{"formula": "ordered Mg0.25Zn0.75Ni", "sg": "P4/mmm, #123", "xc": "r²SCAN", "g(EF) [per eV per atom]": 0.27}
{"formula": "Br4Cl3Cr3S", "sg": "P3m1, #156", "xc": "r2SCAN+U+rVV10", "electron effective mass [m_0]": 1.70}
{"formula": "Y8Rh3Pd21", "sg": "P-6m2", "xc": "r²SCAN", "average volume per atom [A^3/atom]": 17}
{"formula": "(10-14)-oriented GeSbTe3 surface", "sg": "R-3, #148", "case": "Te-terminated, with Ge beneath", "xc": "r2SCAN+rVV10", "directionally averaged tensile surface stress [N/m]": 0.5}
{"formula": "Ag2CaSiTe4", "sg": "I-42m, #121", "xc": "r2SCAN+rVV10", "calculated V(∂Eg^dir/∂V) [eV]": -2.22, "bulk modulus of elasticity [GPa]": 33.8}
{"formula": "alpha-GaLiO4Si", "xc": "r²SCAN", "bulk modulus divided by modulus of rigidity": 2.24, "compressional wave velocity [km s⁻¹]": 6.73, "sound velocity vT (shear mode) [km s⁻¹]": 3.56, "Debye velocity [km s⁻¹]": 3.98, "Debye temperature θD [K]": 523, "minimum lattice thermal conductivity [W m-1 K-1]": 1.5}
{"formula": "C2PSSc4", "sg": "P-6m2, #187", "xc": "r²SCAN", "unscreened plasma frequency [eV]": 3.55, "rms band velocity at the Fermi level [×10⁵ m/s]": 7.44, "ρ0λ product [×10⁻¹⁶ Ω m²]": 29.7, "minimum plasma energy ħω_p [eV]": 0.37, "ωp,max [eV]": 4.34, "best-axis ρλ [×10⁻¹⁶ Ω m²]": 20.0}
{"formula": "Pt12RhZn3", "sg": "P4/mmm, #123", "xc": "r²SCAN", "rhodium 4d occupation number per atom": 8.2, "occupied Rh 4d band centre relative to EF [eV]": -2.80, "platinum 5d occupation number per atom": 9.0, "occupied Pt 5d band centre relative to EF [eV]": -3.43, "zinc 3d occupation number per atom": 10, "occupied Zn 3d band centre relative to EF [eV]": -7.16}
{"formula": "CsH3Sr", "sg": "Pm-3m, #221", "xc": "SCAN", "net magnetization [μ_B/atom]": 0.0}
{"formula": "AlAu3Ca2Ga4", "sg": "P-4m2, #115", "xc": "r²SCAN", "rigidity modulus [GPa]": 25.9, "Young's modulus E [GPa]": 70.4, "ν": 0.36, "D_calc [g/cc]": 8.16, "bulk modulus of elasticity [GPa]": 80.5, "universal elastic anisotropy (AU)": 0.19}
{"formula": "Ag3NO3Se", "sg": "R3c, #161", "case": "interstitial Ag (Ag_i)", "xc": "the study of a defect (r2SCAN, against HSE06's band edges)", "defect formation enthalpy at mid-gap EF under the growth conditions most favourable to the defect [eV]": 1.07, "formation energy of the interstitial with the Fermi level at midgap, referenced to the pure element [eV]": 1.07}
{"formula": "Al2Ru3Ta", "sg": "P4/mmm, #123", "xc": "PET-MAD-S 1.6 (machine-learned potential)", "second-order elastic constant C44 [GPa]": 101.1, "isotropic Poisson ratio (VRH)": 0.259, "longitudinal wave velocity of the polycrystalline aggregate [km s⁻¹]": 5.914, "transverse sound velocity vt of the polycrystalline aggregate [km s⁻¹]": 3.374, "θD^el [K]": 460.9}
{"formula": "ScMg2Ag", "sg": "I4/mmm", "xc": "r²SCAN", "colour parameter L*": 81, "a*": 2, "b* coordinate in CIELAB colour space": 6, "chroma in the CIE L*a*b* colour space": 6}
{"formula": "(3 1 0)-oriented Ca2O3Zn surface", "sg": "Cmc21, #36", "xc": "r²SCAN", "surface ionization potential (IP) [eV]": 4.0}
{"formula": "NbVAl", "sg": "Pnma", "xc": "r²SCAN", "N_4d(EF) of Nb in states/(eV·Nb atom)": 0.85, "N_3d(EF) of V in states/(eV·V atom)": 1.22, "N_3p(EF) of Al in states/(eV·Al atom)": 0.22}
{"formula": "FeMnNa2O4", "sg": "P2/m, #10", "xc": "r2SCAN+U", "hole effective mass along [010] [m_0]": 0.73, "a-axis hole mass mh,a [m_0]": 1.7}
{"formula": "Al2CO", "sg": "I-42d, #122", "case": "uniaxial [100] strain of +1%", "xc": "r²SCAN", "E_strain [meV per atom]": 0.340, "uniaxial stress (tension positive) [GPa]": 1.052}
{"formula": "AgCu2Pd5", "sg": "I4/mmm, #139", "xc": "r²SCAN", "electric field gradient Vzz at Cu [×10²¹ V/m²]": 0.58, "asymmetry parameter η of the Cu EFG tensor": 0.96, "size of the Cu NMR quadrupolar coupling CQ [MHz]": 3.08, "highest pure quadrupole resonance frequency of copper [MHz]": 1.76, "electric field gradient Vzz at Ag [×10²¹ V/m²]": -2.64, "asymmetry parameter η of the Ag EFG tensor": 0.00}
{"formula": "(10-10)-oriented Al2Cu3Ti surface", "sg": "P63/mmc, #194", "case": "t_film = 10.6 Å", "xc": "PET-OMAD-S (machine-learned potential)", "surface formation energy [J m⁻²]": 1.9}
{"formula": "B8 BaO", "xc": "r²SCAN", "a-axis lattice thermal conductivity at 300 K (r2SCAN, phonon BTE) [W m-1 K-1]": 4.23, "lattice thermal conductivity along the b axis at 300 K (BTE, r2SCAN) [W m-1 K-1]": 4.23, "phonon thermal conductivity along the c axis at 300 K from r2SCAN Boltzmann transport calculations [W m-1 K-1]": 4.99, "phonon mean free path at 50% cumulative lattice thermal conductivity at 300 K (BTE, r2SCAN) [nm]": 9.0, "directionally averaged lattice thermal conductivity κl at 300 K for a monoisotopic composition (Peierls–Boltzmann equation, r2SCAN) [W m-1 K-1]": 4.49, "four-phonon contribution to the total scattering rate of heat-carrying phonons at 300 K (BTE, r2SCAN) [%]": 9.9, "expt.": "BaO (Fm-3m): thermal conductivity = 3 W/(m K) (300 K, experimental value quoted from Landolt-Börnstein), thermal conductivity = 2.3 W/(m K) (300 K)"}
{"formula": "ReSeTe", "sg": "P63mc, #186", "xc": "rev-vdW-DF2", "remark": "doubtful: it relaxed to a cell whose proportions differ from the given one's by over 8%", "average volume per atom [A^3/atom]": 22}
{"formula": "C21H16O2S", "sg": "P1, #1", "xc": "r2SCAN+rVV10", "avg. Bader vol. (C) [Å³]": 10.5, "avg. Bader vol. (H) [Å³]": 6.6, "avg. Bader vol. (O) [Å³]": 16.1, "avg. Bader vol. (S) [Å³]": 24.2}
{"formula": "BiRbS2", "sg": "R3m, #160", "xc": "r²SCAN", "average volume per atom [A^3/atom]": 29}
{"formula": "L12 NiPt3", "xc": "r²SCAN", "absolute value of the spin moment μS at the Ni site (SOC included) [μB]": 1.03}
{"formula": "Hf2NbSe2Te4", "sg": "P3m1", "case": "+4.5% biaxial strain in the (0001) plane, other dimensions held", "xc": "rev-vdW-DF2", "N(E) within ~0.2 eV of EF [states/eV per atom]": 0.434, "E_strain [meV per atom]": 33.88, "half-trace of the in-plane stress tensor (compression negative) [GPa]": 4.107}
{"formula": "As2Be2Ca", "sg": "P-3m1, #164", "xc": "r2SCAN+SOC", "remark": "The undoped crystal's own electrons and holes change the coefficient by 10 μV/K or more up to 10¹⁸ per cm³ at 900 K, and the second set's often at heavier doping and lower temperature too. Those values hang on the gap, and on giving electrons and holes the same relaxation time. r2SCAN usually makes a gap too narrow. HSE06 gives these bands a gap of 1.14 eV", "Seebeck coefficient Sa of the undoped material at 600 K [uV/K]": -99, "Seebeck coefficient Sa of the undoped material at 900 K [uV/K]": -112, "Sc (undoped, 600 K) [uV/K]": 670, "Sc (undoped, 900 K) [uV/K]": 489}
{"formula": "C3Ta2Ti", "sg": "Immm, #71", "case": "double counting: fixed, bands: pbesol, kelvin: 600", "xc": "PBEsol+DMFT at 600 K with a fixed double counting", "magnetic-ion character at the poorer band edge in DMFT, set to 0 if gapless or if a wide band determines the gap [%]": 0.00}
{"formula": "LaPtAl4", "sg": "Cmcm", "xc": "r²SCAN", "g(EF) [per eV per atom]": 0.33}
{"formula": "AlSb", "sg": "F-43m", "xc": "r2SCAN+rVV10", "D_calc [g/cc]": 4.23, "E_hull (compound itself excluded from the hull) [meV per atom]": -238, "cohesive energy per atom [eV atom⁻¹]": 3.51, "expt.": "density = 4.22 g/cm³ (zincblende), cohesive energy = 3.47 eV per atom"}
{"formula": "AlCa4Cu3", "sg": "Cm, #8", "xc": "r²SCAN", "mean energy for a set of vacant lattice sites [eV]": 0.87}
{"formula": "Ta4Ru5Al", "sg": "P4/mmm", "xc": "r²SCAN", "enthalpy of formation [eV atom⁻¹]": -0.5}
{"formula": "SnNb3S6", "sg": "P63/mcm", "xc": "r²SCAN", "average volume per atom [A^3/atom]": 21}